First-principles data

a learned potential, harmonic, at constant volume, on a structure that the potential relaxed and DFT didn't run on tetragonal PdAgH [P4/mmm, #123], element: H finished: MLIP harmonic C_V(298 K) = 63.3 J/(mol K)
DFT (PBEsol) run on orthorhombic Hf3GeO8 [Immm, #71] finished: mean linear thermal expansivity at 300 K = 3.554 ppm/°C, average Grüneisen parameter at 300 K = 0.867, Cp (300 K) = 228.5 J/(mol K), entropy at 298.15 K = 230.5 J/(mol K)
DFT (PBEsol) run on half-Heusler HfNiSn finished: mean linear thermal expansivity at 300 K = 7.906 ppm/°C, average Grüneisen parameter at 300 K = 1.564, Cp (300 K) = 71.46 J/(mol K), entropy at 298.15 K = 99.03 J/(mol K)
r2SCAN, quasi-harmonic to first order, at constant pressure run on half-Heusler HfIrSb [F-43m] finished: constant-pressure heat capacity C_p at 300 K computed with the r2SCAN functional = 72.3 J/(mol K)
a learned potential, harmonic, on a structure that the potential relaxed and DFT didn't run on monoclinic RbVWO6 [Cc, #9], element: Rb finished: first phononic band gap edge ratio from a machine-learned interatomic potential (upper/lower, 1 when there is no gap) = 1.04, zero-point energy from a machine-learned potential = 69.7 meV atom⁻¹, MLIP vibrational entropy S_vib at 298 K = 200.7 J/(mol K), Rb phonon band center (MLIP) = 56 1/cm, 1D u_rms (Rb, 298 K, ML potential) = 0.181 Å
PET-MAD, harmonic (on a structure that the potential relaxed and DFT didn't) run on NbNi5Te2 [I4/mmm], element: Ni finished: first phononic band gap edge ratio from a machine-learned interatomic potential (upper/lower, 1 when there is no gap) = 1, zero-point energy from a machine-learned potential = 32.3 meV atom⁻¹, MLIP vibrational entropy S_vib at 298 K = 259.2 J/(mol K), MLIP harmonic C_V(298 K) = 187.2 J/(mol K), Ni phonon band center (MLIP) = 197 1/cm, 1D u_rms (Ni, 298 K, ML potential) = 0.080 Å
r2SCAN+D4, harmonic, at constant volume run on monoclinic (HF)4(ClF) [Cm, #8] finished: C_V(298 K) from r2SCAN harmonic phonons = 154 J/(mol K)
PET-OMAD-S (machine-learned potential) run on hexagonal NaNbS2 [P63/mmc, #194] finished: frequency of the lowest Γ-point optical mode (negative values denote imaginary frequencies) = 51.45 1/cm, mean linear thermal expansivity at 300 K = 12.07 ppm/°C, linear thermal expansion coefficient perpendicular to the c axis at 300 K = 5.824 ppm/°C, c-axis coefficient of thermal expansion (CTE) at 300 K = 24.58 ppm/°C, average Grüneisen parameter at 300 K = 1.321, Cp (300 K) = 89.76 J/(mol K)
DFT (PBEsol) run on NaI [Fm-3m] finished: mean linear thermal expansivity at 300 K = 42.58 ppm/°C, average Grüneisen parameter at 300 K = 1.769, Cp (300 K) = 52.28 J/(mol K), entropy at 298.15 K = 97.84 J/(mol K); vs experimental value: linear thermal expansion coefficient 48 10⁻⁶/K (NaCl type), Grüneisen parameter 1.59 (298.15 K, thermodynamic), heat capacity 52.1 J/(mol K) (298 K), standard entropy 98.53 J/(mol K) (298 K)
DFT (PBEsol) run on rhombohedral ordered Ge0.25Si0.75 [R3m, #160] finished: entropy at 298.15 K = 22.26 J/(mol K)
DFT (PBEsol) run on rocksalt LiCl finished: mean linear thermal expansivity at 300 K = 41.69 ppm/°C, average Grüneisen parameter at 300 K = 1.873, Cp (300 K) = 49.12 J/(mol K), entropy at 298.15 K = 57.76 J/(mol K); vs experimental value: linear thermal expansion coefficient 44.76 10⁻⁶/K (cubic, X-ray lattice constants), Grüneisen parameter 1.69 (NaCl structure, 298 K, thermodynamic), heat capacity 47.99 J/(mol K) (298 K), standard entropy 58.2 J/(mol K) (rock-salt, 298 K)
r2SCAN, quasi-harmonic to first order, at constant pressure, with the electrons' part, if any run on tetragonal NaLaS2 [I41/amd, #141] finished: constant-pressure heat capacity C_p at 300 K computed with the r2SCAN functional = 96.8 J/(mol K)
DFT (PBEsol) run on 4H-Ag [P63/mmc, #194] finished: frequency of the lowest Γ-point optical mode (negative values denote imaginary frequencies) = 50.65 1/cm, mean linear thermal expansivity at 300 K = 16.55 ppm/°C, linear thermal expansion coefficient perpendicular to the c axis at 300 K = 14.53 ppm/°C, c-axis coefficient of thermal expansion (CTE) at 300 K = 20.61 ppm/°C, average Grüneisen parameter at 300 K = 2.461, Cp (300 K) = 25.34 J/(mol K); vs experimental value: Ag (Fm-3m): linear thermal expansion coefficient 19.7 10⁻⁶/K, Grüneisen parameter 2.5 (298 K, thermal expansion), heat capacity 25.2 J/(mol K) (293 K, purest); Ag (fcc (A1), Fm-3m): linear thermal expansion coefficient 19.7 10⁻⁶/K (273 to 373 K)
PET-OMAD-S (machine-learned potential) run on rocksalt KF, under 5 GPa pressure finished: mean linear thermal expansivity at 300 K = 18.57 ppm/°C, average Grüneisen parameter at 300 K = 1.363, Cp (300 K) = 47.28 J/(mol K), entropy at 298.15 K = 59.98 J/(mol K); vs experimental value: KF (Fm-3m) at ambient pressure: linear thermal expansion coefficient 34.8 10⁻⁶/K (300 K), Grüneisen parameter 1.52 (295 K, quoted experimental value), heat capacity 49.04 J/(mol K) (298 K), standard entropy 66.55 J/(mol K) (298 K)
DFT (PBEsol) run on tetragonal ordered Hf0.5Ti0.5C [P4/mmm, #123] finished: mean linear thermal expansivity at 300 K = 5.942 ppm/°C, average Grüneisen parameter at 300 K = 1.671, Cp (300 K) = 36.86 J/(mol K), entropy at 298.15 K = 32.60 J/(mol K)
self-consistent phonons (a learned potential corrected by r2SCAN, on DFT's structure as the potential relaxed it when warm) run on orthorhombic ZnSnN2 [Pmc21, #26], temperature: 300 finished: lattice vibrational entropy at T = 300 K (SCPH, ML force field corrected to r2SCAN) = 81.2 J/(mol K), lowest temperature of dynamical stability from SCPH with an r2SCAN-corrected MLIP = 0.0 K
PET-OMat, quasi-harmonic to first order, at constant pressure (on a structure that the potential relaxed and DFT didn't) run on hexagonal Li3Ni2Cu3 [P-62m, #189] finished: heat capacity at constant pressure at 300 K by a learned potential = 184.0 J/(mol K)
a learned potential, harmonic, on a structure that the potential relaxed and DFT didn't run on tetragonal Na3VO4 [P-421c, #114] finished: first phononic band gap edge ratio from a machine-learned interatomic potential (upper/lower, 1 when there is no gap) = 1.1, zero-point energy from a machine-learned potential = 60.4 meV atom⁻¹, MLIP vibrational entropy S_vib at 298 K = 190.4 J/(mol K); vs experimental value: Na3VO4 (phase not stated): standard entropy 189.6 J/(mol K) (298 K)
PBEsol, harmonic run on cubic GdMnOsH6 [F-43m, #216], element: H finished: ω_upper/ω_lower for the first phonon band gap (PBEsol, 1 if none) = 1.76, phonon zero-point energy (ZPE) with the PBEsol functional = 130.3 meV atom⁻¹, phonon entropy at 298 K calculated with the PBEsol functional = 183.6 J/(mol K), phonon band centre of the H sublattice (DFT-PBEsol) = 998 1/cm, average force constant of the H atoms from DFT-PBEsol = 80 N/m
PBEsol, harmonic, at constant volume run on orthorhombic CsCaLaTe3 [Cmcm, #63], element: Cs finished: isochoric heat capacity at T = 298 K from harmonic lattice dynamics (DFT-PBEsol) = 146.4 J/(mol K)
DFT (PBEsol) run on NaCl-type KH (remark: doubtful) finished: mean linear thermal expansivity at 300 K = 34.72 ppm/°C, average Grüneisen parameter at 300 K = 1.112, Cp (300 K) = 38.82 J/(mol K), entropy at 298.15 K = 49.90 J/(mol K); vs experimental value: linear thermal expansion coefficient 31.9 10⁻⁶/K (295 to 543 K, in situ synchrotron powder XRD), heat capacity 37.91 J/(mol K)
DFT (PBEsol) run on chalcopyrite LiInTe2 [I-42d, #122] finished: frequency of the lowest Γ-point optical mode (negative values denote imaginary frequencies) = 38.30 1/cm, mean linear thermal expansivity at 300 K = 7.822 ppm/°C, average Grüneisen parameter at 300 K = 0.506, Cp (300 K) = 94.04 J/(mol K), entropy at 298.15 K = 165.64 J/(mol K)
PBEsol+DMFT at 600 K with a fixed double counting run on cubic NiCo2S4 [Fd-3m, #227] finished: relative DMFT spectral weight of the magnetic ions at the poorer gap edge (taken as 0 for no gap or a gap set by a wide band) = 0.0 %, electronic heat capacity coefficient by DMFT = 9.8 mJ/(mol K²)
PET-OMAD-S (machine-learned potential) run on B20 PdGa finished: frequency of the lowest Γ-point optical mode (negative values denote imaginary frequencies) = 93.82 1/cm, mean linear thermal expansivity at 300 K = 14.31 ppm/°C, average Grüneisen parameter at 300 K = 2.236, Cp (300 K) = 49.18 J/(mol K), entropy at 298.15 K = 73.06 J/(mol K)